First-principles data

compound; space group; functional; result; experimental value
TaMo; P4/nmm, #129; DFT (r2SCAN); atomic volume 16.7 Å^3/atom; -
Nb2O4(TeO3); P212121, #19; r2SCAN+D4; static dielectric constant κ 24.7; -
B11 TiAu; P4/nmm; DFT (r2SCAN); "length of lattice vector a 3.325 Å; lattice parameter c 6.088 Å; theoretical density 12.08 g cm⁻³; mean NN distance 2.720 Å"; a = 3.335, c = 6.028 Å
PbBrCl; Pnma, #62; DD-r2SCANH with spin-orbit coupling; calculated band gap 4.32 eV; -
RbN3; P4/mmm, #123; DFT (PBEsol); "lowest ω_opt(Γ) (< 0 if imaginary) 97.15 cm⁻¹; direction-averaged optical dielectric constant 2.538; direction-averaged n(0) 1.593; n_e − n_o 0.412"; -
HfSnO4; I41/amd; DFT (PBEsol); static dielectric constant κ 26.8; -
Na5MgSnSb; P-6m2, #187; r2SCAN+rVV10; calculated band gap 0.56 eV; -
DyCu4In; F-43m, #216; PBEsol, at 300 K with vibrations; PBEsol volume at 300 K including vibrational effects 15.23 Å^3/atom; -